DFT results

When the MoSTe/HfNI vdW heterojunction is calculated with r2SCAN+rVV10 with HSE06 band edges, the conduction band offset of the top layer with respect to the bottom layer is 0.600 eV.
When B3FeW (space group Cmcm) is calculated with r²SCAN, the N(E_F) with SOC is 0.34 per eV per atom and the cohesive energy including spin-orbit coupling is 6.33 eV/atom.
When CrNaO8U2 (space group Cmmm) is calculated with r2SCAN+U, the unsigned on-site spin magnetic moment (Cr, w/ SOC) is 2.45 Bohr magnetons and the net μ_spin (SOC) is 3.00 μB per formula unit.
We ran r2SCAN+rVV10 on Ca2Na2S6U (space group C2/m) and found that its principal EFG component V_zz at the Na site is -0.33 ×10²¹ V/m², its (V_xx − V_yy)/V_zz at the Na site is 0.25, its Na quadrupolar coupling constant C_Q (absolute value) is 0.829 MHz, its highest ν_NQR(Na) is 0.419 MHz, its principal EFG component V_zz at the Ca site is 1.12 ×10²¹ V/m² and its (V_xx − V_yy)/V_zz at the Ca site is 0.18.
When cubic BaF2 (space group Fm-3m) is calculated with HSE, the calculated minimum direct band gap is 8.95 eV and the calculated electronic band gap E_g with SOC included is 8.81 eV. Measurements on BaF2 (Fm-3m) find a smallest direct gap of 11.0 eV (far-UV reflectance) and a band gap of 10.59 eV (fluorite, low temperature).
When N2VZr2 (space group C2/m) is calculated with r²SCAN, the E_form is -1.52 eV/atom.
We ran r²SCAN on a (010) slab of AlAu4 (space group Cmmm) (14.6 Å thick layer) and found that its density of states within about 0.2 eV of the Fermi energy is 0.347 states/eV per atom.
We ran r²SCAN on HgS2Zn (space group R3m) and found that its compression modulus is 66 GPa.
We ran HSE on As incorporated on the Te sublattice (site 3 of 3) in a sheet of HfSe3Te3Zr2 (1 out of 9) and found that its density of states within about 0.4 eV of the Fermi energy is 0.105 states/eV per atom.
When double perovskite BiCl6Cs2In is calculated with r²SCAN, the average volume per atom is 36.3 Å³ per atom.
We ran r²SCAN on AlAuGa (space group F-43m) (remark: metallic, and in good metals electrons carry most of the heat) and found that its K/G is 3.57, its speed of sound (longitudinal) is 4.13 km/s, its transverse elastic wave velocity v_t is 1.86 km/s, its average sound velocity is 2.10 km/s, its Debye characteristic temperature is 238 K and its amorphous limit of the lattice thermal conductivity is 0.63 W m⁻¹ K⁻¹.
When Nb2Zn (space group P42/mnm) is calculated with r²SCAN, the N_4d(E_F) of Nb in states/(eV·Nb atom) is 1.00 and the N_3d(E_F) of Zn in states/(eV·Zn atom) is 0.031.